When S on As's site in CdIn4As4S (R3m) (site 3a at 0 0 0.95) is calculated with r2SCAN+rVV10 with HSE06 band edges (remark: Its formation energy is below zero at every Fermi level, so either the crystal takes up this defect in bulk, or a competing phase that would limit it isn't listed), the transition level ε(+1/0) measured from the VBM is 0.47 eV and the donor ionization energy (+1/0) is 0.00 eV.
We ran r2SCAN with HSE06 band edges on Mn on Sc's site in SrSc2(SeO3)4 (P-1) (site 1e at 0.5 0.5 0) (remark: further charges may be stable) and found that its number of unpaired electrons per defect of charge +1 is 3, its number of unpaired electrons per defect of charge 0 is 4 and its number of unpaired electrons per defect of charge -1 is 5.
When tetragonal GeO$_2$(110) on cubic SrS(100), lattice match 2 is calculated with r2SCAN+rVV10, the work of separation W$_{sep}$ is 0.565 J m⁻², the shortest interatomic distance across the interface is 2.65 Å and the interfacial dipole is 1.34 eV.
When Zr$_5$BN$_4$ (#87) is calculated with r2SCAN, the elastic tensor component C$_{16}$ is 19.9 GPa.
When Mg$_4$Zn$_3$CdSe$_8$ (#5) (uniaxial [001] strain of +4.5%) is calculated with r2SCAN0, the computed E$_g$ is 3.69 eV.
We ran PBEsol on tantalum metal (#229) and found that its D(E) averaged from about 0.2 eV below to about 0.2 eV above E$_F$ is 1.330 states/eV per atom, its average band velocity magnitude at E$_F$ is 6.051 10⁵ m/s, its direction-averaged Drude plasma frequency is 9.104 eV and its orientation-averaged ρλ product is 4.128 10⁻¹⁶ Ω m². As measured, Ta (Im-3m) has a plasma energy of 7.2 eV (295 K, Drude fit).
When C2H4N2S2 (P21/c) is calculated with DD-RSH-CAM+SOC, the computed E$_g$ is 4.48 eV.
When kesterite Cu2ZnSnSe4 (I-4) (+3% shear strain between [100] and [001]) is calculated with BLYP+D3, the computed E$_g$ is 0.00 eV. When unstrained Cu2ZnSnSe4 (I-4) is measured, the band gap is 1.0 eV (direct).
When LaRhAgSn2 (P4/nmm) is calculated with r2SCAN, the ΔE$_f$ is -0.68 eV/atom.
When Ba$_8$IrPd$_3$ (#21) is calculated with r2SCAN, the DOS at E$_F$ is 0.57 per eV per atom.
When SnGe$_3$Si$_8$ (#156) is calculated with r2SCAN, the min. optical phonon freq. at Γ (imag. as negative) is 50.78 1/cm.
When Gd$_2$IrAl$_4$Ge$_2$ (#139) is calculated with r2SCAN, the occupation n_5d per Gd atom is 2.3, the occupied Gd 5d band center relative to the Fermi level is -2.61 eV, the occupation n_4f per Gd atom is 7.0, the occupied Gd 4f band center relative to the Fermi level is -5.48 eV, the occupation n_5d per Ir atom is 8.2 and the occupied Ir 5d band center relative to the Fermi level is -3.90 eV.
When RhTiCl6 (C2) is calculated with r2SCAN+U, the shear modulus G is 11 GPa and the Young's modulus (Y) is 28 GPa.
We ran r2SCAN on Mn2Co4Zn2C (I4/mmm) and found that its perceptual lightness L* is 79, its CIELAB a* is -2, its b* coordinate in CIELAB colour space is 4 and its CIE 1976 a,b chroma is 4.
We ran r2SCAN+rVV10 on C$_{13}$H$_{17}$BO$_3$ (#2) and found that its shear modulus G is 3.6 GPa, its Young's modulus (Y) is 9.4 GPa, its Poisson's ratio is 0.32, its crystal density is 1.26 g/cm3, its B is 8.3 GPa and its universal anisotropy is 5.5.
We ran r2SCAN+rVV10 on F-43m GaSb(110) on Fm-3m PbS(100) and found that its work of separation W$_{sep}$ is 0.480 J m⁻² and its shortest interatomic distance across the interface is 2.40 Å.
When AgZn (#141) is calculated with r2SCAN, the perceptual lightness L* is 90, the CIELAB a* is 1, the b* coordinate in CIELAB colour space is 8 and the CIE 1976 a,b chroma is 8.
We ran r2SCAN on La$_4$Ir(001) surface (#141) and found that its electron work function is 2.65 eV.
When CdPtRh$_2$O$_6$ (#65) is calculated with r2SCAN, the net magnetic moment μ is 0.15 Bohr magnetons per atom.
When ZnMn$_3$O$_7$ (#148) is calculated with r2SCAN+U, the minimum Mn–O interatomic distance is 1.85 Å and the minimum Zn–O interatomic distance is 1.95 Å.
When GaAlBNAs$_2$ (#8) is calculated with PBEsol, the volume is 15.7 Å³/atom.
We ran HSE06 on Zr$_3$SnO$_8$ (#1) and found that its computed min. direct gap is 5.19 eV, its crystal density is 6.12 g/cm3 and its E$_{compound}$ − E$_{competing}$ phases is 36 meV per atom.
When Nb$_4$InC$_2$N (#187) is calculated with r2SCAN, the volume-normalized absorption cross section of a small nanosphere in water (400–700 nm) is 12 μm²/μm³ and the volume-normalized absorption cross section of a small nanosphere in water (700–1350 nm) is 5.7 μm²/μm³.
We ran PBEsol on Y$_4$CuIn(010) surface (#11) (10.4 Å thick film) and found that its surface energy γ is 1.21 J m⁻².